{"compound": "2H-CuAlO2", "space_group": "P63/mmc, no. 194", "system": "Mg substituting for Cu (Mg_Cu)", "method": "r2SCAN with HSE06 band edges", "emission width at 300 K (hole capture at charge 0) [eV]": 0.41}
{"compound": "Ti8Ir2Ga", "space_group": "C2/m", "method": "DFT-r2SCAN", "plasma frequency [eV]": 1.51, "rms Fermi velocity [×10⁵ m/s]": 1.42, "resistivity times mean free path [×10⁻¹⁶ Ω m²]": 33.9, "lowest plasma frequency [eV]": 1.23, "highest plasma frequency [eV]": 1.76, "resistivity times mean free path along best axis [×10⁻¹⁶ Ω m²]": 26.1}
{"compound": "ilmenite-type MgGeO3", "space_group": "R-3, no. 148", "measured": "MgGeO3 (Pbca): optical gap = 5.68 eV (polycrystal, 295 K, diffuse reflectance)", "method": "DFT-HSE06", "computed band gap [eV]": 6.00}
{"compound": "In2AlP2As", "space_group": "P3m1", "system": "-4.5% biaxial strain in the (0001) plane, other dimensions held", "method": "PET-MAD-S 1.6 (machine-learned potential)", "energy relative to the unstrained cell [meV/atom]": 54.92, "mean in-plane stress, positive in tension [GPa]": -8.745}
{"compound": "ZnSb2", "space_group": "P43212", "method": "r2SCAN+rVV10", "volume [Å³ per atom]": 30.6}
{"compound": "Hg3As2I2", "space_group": "C2/m", "system": "at 2 GPa", "method": "vdW-DF2", "lowest optical phonon at the zone centre (negative if imaginary) [cm⁻¹]": 21.17}
{"compound": "monoclinic Fe5Ga", "space_group": "C2/m, no. 12", "method": "DFT-r2SCAN", "shear modulus [GPa]": 82.9, "Young's modulus [GPa]": 213, "Poisson ratio": 0.28, "density [g/cm³]": 8.07, "hydrostatic bulk modulus [GPa]": 163, "universal anisotropy index": 1.8}
{"compound": "MAX-phase V2GeC", "method": "DFT-r2SCAN", "mean on site force constant (V) [N/m]": 245, "mean on site force constant (Ge) [N/m]": 143, "mean on site force constant (C) [N/m]": 270}